Simulation summary

We ran r2SCAN+U+rVV10 on Rb2CoI4 (rubidium cobalt iodide) (space group I-42m, tetragonal) and found that its volume is 41.4 Å³/atom. Measurements on Rb2CoI4 (P21/m) find a volume of 43.51 Å³/atom (diffraction).
We ran r2SCAN on K2PtTe2 (potassium platinum telluride) (space group Immm, orthorhombic) and found that its volume is 32.6 Å³/atom.
When Cu3I4 (copper iodide) (space group P-43m, cubic) is calculated with r2SCAN+D4, the volume is 29.4 Å³/atom.
When LaI3 (lanthanum iodide) (space group Cmcm, orthorhombic) is calculated with r2SCAN, the volume is 41.5 Å³/atom.
When NaBTeO5 (space group C2/c, monoclinic) is calculated with r2SCAN, the volume is 10.2 Å³/atom.
We ran PBEsol on B2 cobalt aluminide (space group Pm-3m, cubic) (uniaxially strained by -2% along [001]) and found that its volume is 11.1 Å³/atom.
When Ni4SnGe3 (space group P21/m) is calculated with r2SCAN, the volume is 14.2 Å³/atom.
When MgCd2TeO6 (space group R3, rhombohedral) is calculated with r2SCAN, the volume is 11.6 Å³/atom.
We ran HSE06 on LuBiF6 (space group P-6) and found that its volume is 14.1 Å³/atom.
When GaInN2 (gallium indium nitride) (space group R3m, rhombohedral) is calculated with PBE, the volume is 14.0 Å³/atom.
We ran r2SCAN+rVV10 on KBiP2S6 (space group Pc, monoclinic) and found that its volume is 23.4 Å³/atom. Experimentally, KBiP2S6 (P21) has a volume of 24.25 Å³/atom (293 K, diffraction).
When Zn2TeCl2 (space group I-4m2, tetragonal) is calculated with r2SCAN+D4, the volume is 25.7 Å³/atom.